Simulation summary

| compound | space group | system | experiment | theory | result |
|---|---|---|---|---|---|
| C1 N4 Nb3 V2 | P3m1, No. 156 | point defect Va_N^0 (site 2 of 4), 40-atom cell | - | DFT (r2SCAN) | average outward relaxation of the first-neighbor shell around the defect 0.039 Å; max. displacement of host atoms 0.098 Å |
| magnesium zinc oxide MgZnO2 | Pmc21, No. 26 | - | MgZnO2 (alloy, P63mc): band gap = 4.5 eV (film) | DFT (r2SCAN) | computed band-gap energy 2.66 eV |